We ran DFT-r2SCAN on K₄As₂O₅ (Cm) and found that its number of 2p electrons per oxygen atom in filled states is 5.1 and its VBM-referenced center of mass of the occupied O 2p partial DOS is -2.40 eV. We ran DFT-r2SCAN on Y₂Ru₃IrGe₄ (P-4m2) and found that its average net Bader charge per Y atom is 1.80 e, its average net Bader charge per Ru atom is -0.65 e, its average net Bader charge per Ir atom is -1.13 e and its average net Bader charge per Ge atom is -0.13 e. When NiPdSi₂ (P2₁/m) is calculated with DFT-r2SCAN, the maximum ρλ over the transport axes is 15.2 ×10⁻¹⁶ Ω m². When LaIr2In7 (I4/mmm) is calculated with DFT-r2SCAN, the unscreened Drude plasma frequency ħω_p is 4.66 eV, the unscreened plasma energy (minimum over polarisation directions) is 3.98 eV, the lowest volume plasmon energy Ep is 12.30 eV, the −ε1/ε2 at 633 nm is 0.47, the total solar absorptance of an opaque surface is 38 % and the daylight transmission at 10 nm thickness is 31 %. When BaAg₄Cd (P-6m2) is calculated with DFT-r2SCAN, the density ρ is 8.04 g/cm³, the energy relative to the most stable decomposition products is 8 meV/atom, the cohesive energy of the solid is 2.62 eV per atom and the D(EF) is 0.38 per eV per atom. When Cu₂FeBr₄ (I-42m) is calculated with DFT (LDA), the magnetic moment per atom is 0.00 μB per atom. We ran B3LYP on GdSi (Pnma) and found that its E_f is -0.71 eV per atom. When Cu₂RuO₅ (C2/m) is calculated with DFT-r2SCAN, the mean Ru spin moment together with the spin it induces in its surroundings is 1.43 Bohr magnetons. We ran PET-OMat-S (machine-learned potential) on ordered V₂In₀.₅Ga₀.₅ (C2/m) and found that its E_f is -0.04 eV per atom. When Ga2Te2S (Cc) (at 300 K) is calculated with r²SCAN+rVV10, the cubic force at classical thermal amplitudes (% of harmonic) is 19, the percentage of the inverse lifetime of heat-carrying phonons due to four-phonon collisions is 22 and the off-diagonal contribution to lattice thermal conductivity in percent is 3. We ran r²SCAN+U on Fr4CdNi3F12 (R-3m) and found that its E_f is -2.62 eV per atom. When Ca2Au2Pb (P4/mbm) is calculated with DFT-r2SCAN, the unscreened Drude plasma frequency ħω_p is 5.22 eV, the unscreened plasma energy (minimum over polarisation directions) is 4.69 eV, the lowest volume plasmon energy Ep is 10.60 eV, the −ε1/ε2 at 633 nm is 0.44 and the total solar absorptance of an opaque surface is 33 %. We ran DFT-r2SCAN on ZrTaPt₄ (C2/m) and found that its imaginary part of the interband dielectric function at 0.5 eV is 14, its imaginary part of the interband dielectric function at 0.75 eV is 13, its imaginary part of the interband dielectric function at 1 eV is 15, its imaginary part of the interband dielectric function at 1.25 eV is 14, its imaginary part of the interband dielectric function at 1.5 eV is 11 and its imaginary part of the interband dielectric function at 2 eV is 13. We ran r²SCAN+rVV10 on YCuS₂ (100) [Pnma]/BaHCl (001) [P4/nmm] and found that its work of separation per unit area is 0.360 J/m^2, its shortest nearest-neighbour distance across the interface is 2.79 Å and its dipole potential step across the interface is 0.581 eV. We ran DFT-r2SCAN on Fe₅PdPt₆ (Cmmm) and found that its saturation magnetization is 1.31 T and its electron spin polarisation at εF is -48 %. We ran DFT-r2SCAN on AuAs₂Te (P2/m) and found that its L* (CIELAB colour) is 90, its CIELAB red-green coordinate a* is 1, its b* (CIELAB color) is 1 and its chroma (C*ab) is 2. We ran optB88-vdW on a neutral selenium vacancy (site 3 of 4) in ZrPtSe₂Te₂ (P3m1) (36-atom cell, chemical potentials of the pure elements) (remark: doubtful: it includes the strain energy of another functional's geometry) and found that its formation energy E_f is 3.27 eV. We ran DFT-r2SCAN on CsRbF₃ (Cm) and found that its E_hull is 27 meV/atom, its cohesive energy of the solid is 3.16 eV per atom and its density ρ is 4.10 g/cm³. When ordered RuAs₁.₅P₀.₅ (Pm) is calculated with DFT-HSE06, the computed Eg (direct) is 1.589 eV. When Ta3VB8 (P6/mmm) is calculated with DFT-r2SCAN, the average net Bader charge per Ta atom is 1.53 e, the average net Bader charge per V atom is 1.29 e and the average net Bader charge per B atom is -0.74 e. When In substituting for Tl in Na2AgTlF6 (R3) (1 in 4) is calculated with DFT-r2SCAN, the unit cell dimension a is 5.809 Å, the lattice constant c is 15.23 Å, the average bond length at the dopant site (6 nearest neighbors) is 2.091 Å and the atomic volume change ΔΩ/Ω0 is -0.709 %. When ZrO₂ covered by BiCu is calculated with r²SCAN with HSE06 band edges (remark: a learned potential made the glass; doubtful), the Schottky barrier height for holes is 3.509 eV. When YNi2B2C (I4/mmm) is calculated with RPBE, the compression modulus is 172 GPa. In experiments on YNi2B2C (I4/mmm), the bulk modulus is 201.6 GPa (single crystal, 77 K, from ultrasonic single-crystal elastic constants). When Ti2Si2O7 (C2/m) is calculated with DFT-HSE06, the largest atomic magnetic moment is 0.71 Bohr magnetons, the saturation magnetization is 0.00 T and the min(E_non-FM) − EFM is -6 meV per magnetic atom.